Reported measurements

[lab-measured] CsCrI3 (α, P63/mmc, Z = 2, single crystal, X-ray diffraction): cell volume V = 393.7 Å³, or 39.37 Å³ per atom
[lab-measured] BiFeO3 (rhombohedrally distorted perovskite, R3c, 30 atoms per cell, bulk, hexagonal axes): cell volume V = 373.9 Å³, or 12.46 Å³ per atom
[lab-measured] Sm2Pd2Pb (P4/mbm, 10 atoms per cell, diffraction): cell volume V = 229.1 Å³, or 22.91 Å³ per atom
[lab-measured] RbBO2 (R-3c, hexagonal axes, Z = 18, 293 K): cell volume V = 1161 Å³, or 16.12 Å³ per atom